{"formula": "LaBa2SbO6", "sg": "No. 225", "xc": "r²SCAN", "convex hull distance ΔE_hull [meV/atom]": 9, "cohesive energy of the solid [eV/atom]": 5.61, "ρ [g cm⁻³]": 6.44, "E_form (SOC) [eV/atom]": -2.850}
{"formula": "WMgLu2O6", "sg": "No. 1", "xc": "r2SCAN+U", "convex hull distance ΔE_hull [meV/atom]": 152, "ρ [g cm⁻³]": 9.19}
{"formula": "Ba2GaUO6", "sg": "Fm-3m", "xc": "r2SCAN+U", "convex hull distance ΔE_hull [meV/atom]": 0.0, "ρ [g cm⁻³]": 7.80}
{"formula": "Pb2CaP2", "sg": "No. 194", "xc": "r2SCAN+rVV10", "convex hull distance ΔE_hull [meV/atom]": 32, "cohesive energy of the solid [eV/atom]": 3.69, "ρ [g cm⁻³]": 5.79, "E_form (SOC) [eV/atom]": -0.540}
{"formula": "K2TlNpBr6", "sg": "P21/c", "xc": "r2SCAN+rVV10", "convex hull distance ΔE_hull [meV/atom]": 50, "cohesive energy of the solid [eV/atom]": 3.55, "ρ [g cm⁻³]": 4.64, "E_form (SOC) [eV/atom]": -1.703}
{"formula": "LiYC2N4", "sg": "No. 60", "xc": "r²SCAN", "convex hull distance ΔE_hull [meV/atom]": 15, "cohesive energy of the solid [eV/atom]": 5.88, "ρ [g cm⁻³]": 2.78}
{"formula": "Ni3Mg5O8", "sg": "No. 166", "xc": "r2SCAN+U", "convex hull distance ΔE_hull [meV/atom]": 8, "ρ [g cm⁻³]": 4.79}
{"formula": "HfSc3Ag3S8", "sg": "No. 12", "xc": "r²SCAN", "convex hull distance ΔE_hull [meV/atom]": 39, "cohesive energy of the solid [eV/atom]": 4.86, "ρ [g cm⁻³]": 4.67, "E_form (SOC) [eV/atom]": -1.477}
{"formula": "Ag5BF8", "sg": "No. 82", "xc": "r²SCAN", "convex hull distance ΔE_hull [meV/atom]": 88, "cohesive energy of the solid [eV/atom]": 3.62, "ρ [g cm⁻³]": 5.68}
{"formula": "Ba2Ge2Se5", "sg": "No. 62", "xc": "r2SCAN+rVV10", "convex hull distance ΔE_hull [meV/atom]": 0.0, "cohesive energy of the solid [eV/atom]": 4.21, "ρ [g cm⁻³]": 5.11, "experiment": "Ba2Ge2Se5 (orthorhombic): density 5.113 g/cm³ (calculated from X-ray cell)"}
{"formula": "MoVEu2O6", "sg": "No. 2", "xc": "r2SCAN+U", "remark": "One compound that might be among its lowest competing phases, Eu4Mo4O11 (from the Materials Project, space group Pbam, with 76 atoms in its primitive cell), went uncalculated, so the energy above the hull may be too low", "convex hull distance ΔE_hull [meV/atom]": 21}
{"formula": "CH3N4NaO2", "sg": "P21/c", "xc": "r2SCAN+rVV10", "convex hull distance ΔE_hull [meV/atom]": 175, "cohesive energy of the solid [eV/atom]": 4.31, "ρ [g cm⁻³]": 1.97}
{"formula": "Ba2SmOsO6", "sg": "Fm-3m", "xc": "r²SCAN", "remark": "4f levels left out", "convex hull distance ΔE_hull [meV/atom]": 0.0, "ρ [g cm⁻³]": 7.77, "net magnetisation without the 4f contribution [μB per formula unit]": 0.00, "E_form (SOC) [eV/atom]": -2.710}
{"formula": "C16H32N4O8S2", "sg": "No. 2", "xc": "r2SCAN+rVV10", "convex hull distance ΔE_hull [meV/atom]": 125, "cohesive energy of the solid [eV/atom]": 4.39, "ρ [g cm⁻³]": 1.48}
{"formula": "C10H14N2O4Se", "sg": "No. 4", "xc": "r2SCAN+rVV10", "convex hull distance ΔE_hull [meV/atom]": 175, "cohesive energy of the solid [eV/atom]": 4.65, "ρ [g cm⁻³]": 1.84}
{"formula": "AcSmRb2Te4", "sg": "No. 10", "xc": "r2SCAN+rVV10", "remark": "4f levels left out", "convex hull distance ΔE_hull [meV/atom]": 11, "ρ [g cm⁻³]": 5.43, "E_form (SOC) [eV/atom]": -1.686}